DFT results

Task: estimate the r²SCAN+rVV10 result for Re₂O₄Cl₅ (P1).
Answer: avg. Bader charge (Re) 2.57 e, avg. Bader charge (O) -0.77 e and avg. Bader charge (Cl) -0.41 e

Task: estimate the r2SCAN result for Sr₂Ir₃Al₉ (Cmcm).
Answer: elastic stiffness constant C44 64.3 GPa, elastic stiffness constant C55 68.7 GPa and elastic stiffness constant C66 73.0 GPa

Q: What does r²SCAN+rVV10 give for RbNa₂AcBr₆ (R3)?
A: The atomic volume is 34.8 Å³ per atom.

When Tm (P63/mmc) is measured, the volume is 30.27 Å³/atom (diffraction).
Q: What does LDA+U give for Tm (Fm-3m)?
A: The atomic volume is 30.6 Å³ per atom.

Q: What does HSE06 give for TiMoInC (P6₃mc)?
A: The atomic volume is 14.5 Å³ per atom.

Task: estimate the r2SCAN result for Ba3Yb4O9 (R3).
Answer: net magnetization 0.25 Bohr magnetons per atom

Q: What does r2SCAN give for SrTiRuO₆ (P2) (remark: has imaginary modes; without LO-TO splitting)?
A: The highest phonon wavenumber at q = 0 (without LO–TO splitting) is 731 1/cm.

Q: What does r2SCAN give for Mg4Pd15Bi (P4/mmm)?
A: The compression modulus is 144 GPa.

Q: What does r²SCAN + spin-orbit coupling give for Tl₂Bi₂SnS₆ (P-31m)?
A: The spin-splitting energy ΔE (VB) is 0.00 meV, the α (VB spin splitting) is 0.00 eV Å, the energy separation of the spin-split conduction bands is 0.00 meV and the spin-splitting strength α in the conduction band is 0.00 eV Å.

Task: estimate the HSE06+D3 result for LiInCl2 (I4/mcm).
Answer: atomic volume 21.6 Å³ per atom

Q: What does r2SCAN give for LaSc₃ (Imm2)?
A: The electric field gradient Vzz at La is -6.93 ×10²¹ V/m², the η of the EFG at La is 0.94, the magnitude of CQ(La) is 34.5 MHz and the La NQR frequency ν_NQR (highest line) is 6.70 MHz.

Q: What does r2SCAN give for TiPt₉In₂ (P4/mmm)?
A: The smallest platinum–platinum separation d_min is 2.74 angstrom, the nearest-neighbour bond length d(Ti–Pt) is 2.74 angstrom and the nearest-neighbour bond length d(Pt–In) is 2.82 angstrom.

Q: What does r²SCAN + spin-orbit coupling give for Ag2ZnGeS4 (Pmn21) (remark: The undoped crystal's own electrons and holes change the coefficient by 10 μV/K or more up to 10¹⁸ per cm³ at 900 K, and the second set's often at heavier doping and lower temperature too. Those values hang on the gap, and on giving electrons and holes the same relaxation time. r2SCAN usually makes a gap too narrow. HSE06 gives these bands a gap of 1.89 eV)?
A: The S (undoped, τ ∝ 1/DOS, 900 K) is -657 uV/K.

Q: What does HSE12s give for ZrFe₆Ge₄Si₂ (P6/mmm) (remark: doubtful: this method may have relaxed the cell to another structure than the given one)?
A: The atomic volume is 14.8 Å³ per atom.

Task: estimate the SCAN result for Au₅Al₂ (C2/c).
Answer: near-Fermi-level density of states (DOS, window half-width ≈ 0.4 eV) 0.262 states/eV per atom

Q: What does r²SCAN+rVV10 give for Cs₂Se₅ (P2₁2₁2₁)?
A: The ΔE_hull is 0.0 meV/atom, the cohesion energy is 2.90 eV/atom and the ρ_calc is 4.52 g cm⁻³.

Task: estimate the rVV10 result for RbH₂I (Pmmn).
Answer: atomic volume 26.8 Å³ per atom

Q: What does r2SCAN give for Hf2Ti3TaN6 (C2/m)?
A: The atomic volume is 10.4 Å³ per atom.

Task: estimate the r2SCAN result for MgNiRh4In2 (P4/mmm).
Answer: g(EF) 0.30 per eV per atom

Q: What does r²SCAN+rVV10 give for Ra₄AsI₅ (Immm)?
A: The calculated Eg^dir (with SOC) is 1.66 eV.

Task: estimate the r²SCAN+rVV10 result for C₄H₂BrIN₂ (Pnma).
Answer: electron effective mass along b 2.1 m₀, me* along a 2.2 m₀ and c-axis electron effective mass 38 m₀

Q: What does r²SCAN with HSE06 band edges give for a Sr dopant on an Ag site (Sr_Ag) in AgGeSbO₅ (C2/c) (at the allowed chemical potentials that minimize its formation energy) (remark: further charges may be stable)?
A: The formation energy E_f of the defect with charge +1 for a Fermi level at the top of the valence band is -0.74 eV.

Q: What does r²SCAN + spin-orbit coupling give for free carriers (electrons) in Ag₂BeSnTe₄ (I-42m) (remark: The undoped crystal's own electrons and holes change the coefficient by 10 μV/K or more up to 10²⁰ per cm³ at 300 K, up to 10²⁰ at 600 K and up to 10²⁰ at 900 K, and the second set's often at heavier doping and lower temperature too. Those values hang on the overlap, and on giving electrons and holes the same relaxation time. r2SCAN can close a real gap)?
A: The thermopower S with 1e+18 carriers/cm³ at 300 K is -3 uV/K, the thermopower S with 1e+19 carriers/cm³ at 300 K is -7 uV/K, the thermopower S with 1e+20 carriers/cm³ at 300 K is -41 uV/K and the thermopower S with 1e+21 carriers/cm³ at 300 K is -30 uV/K.

Q: What does r2SCAN give for Ag6F5 (C2/m)?
A: The volume-specific absorption cross-section σ_abs/V of a small sphere in H₂O (400–700 nm) is 16 μm²/μm³ and the volume-specific absorption cross-section σ_abs/V of a small sphere in H₂O (700–1350 nm) is 7.2 μm²/μm³.

Task: estimate the PBE result for BiPS₄ (Ibca).
Answer: calculated minimum direct energy gap 1.50 eV

Q: What does r2SCAN give for GdCuO₃ (Pnma)?
A: The Pugh's ductility index (B/G) is 2.15, the compressional wave velocity is 5.27 km/s, the transverse sound velocity is 2.82 km/s, the Debye velocity is 3.15 km/s, the Debye temperature (ΘD) is 414 K and the amorphous limit of the lattice thermal conductivity is 1.2 W/mK.

Q: What does r²SCAN+rVV10 give for CaInGaBi (Pmmm) (remark: metallic, and in good metals electrons carry most of the heat)?
A: The Pugh's ductility index (B/G) is 2.48, the compressional wave velocity is 3.09 km/s, the transverse sound velocity is 1.58 km/s, the Debye velocity is 1.77 km/s, the Debye temperature (ΘD) is 179 K and the amorphous limit of the lattice thermal conductivity is 0.40 W/mK.

Task: estimate the r²SCAN+rVV10 result for a Fm-3m Cu (111)/Fm-3m Mg₂Sn (111) stack (remark: this method failed a lab check: work of separation).
Answer: work of separation per unit area 1.59 J m-2

Task: estimate the r²SCAN+rVV10 result for CsBiGeS4 (P21/c).
Answer: magnitude of CQ(Bi) 104 MHz, Bi NQR frequency ν_NQR (highest line) 17.0 MHz, electric field gradient Vzz at Ge -2.69 ×10²¹ V/m², η of the EFG at Ge 0.98, magnitude of CQ(Ge) 12.7 MHz and Ge NQR frequency ν_NQR (highest line) 1.95 MHz

Experimentally, SrV4O9 (P4/n) has a volume of 13.19 Å³/atom (diffraction).
Q: What does r²SCAN+U give for SrV₄O₉ (P4/n)?
A: The mean linear CTE at 300 K is 12.8 ppm/°C, the direction-averaged linear thermal expansivity at 300 K from a full quasi-harmonic calculation is 12.8 ppm/°C, the mode-averaged Grüneisen parameter ⟨γ⟩ at T = 300 K is 0.59, the thermal pressure slope αV·KT at 300 K is 1.3 MPa/K, the ΔVZP/V_static is 0.77 % of volume and the 300 K volume is 13.48 Å³ per atom.

Task: estimate the r2SCAN result for CuRhO2 (P63/mmc).
Answer: avg. Bader vol. (Cu) 15.1 Å³, avg. Bader vol. (Rh) 11.8 Å³ and avg. Bader vol. (O) 9.9 Å³

Q: What does r2SCAN give for Ca₈ZnSn₂ (C2/m)?
A: The elastic stiffness constant C11 is 40.6 GPa, the elastic stiffness constant C12 is 20.0 GPa, the elastic stiffness constant C13 is 15.7 GPa, the elastic stiffness constant C22 is 58.9 GPa, the elastic stiffness constant C23 is 20.0 GPa and the elastic stiffness constant C33 is 40.6 GPa.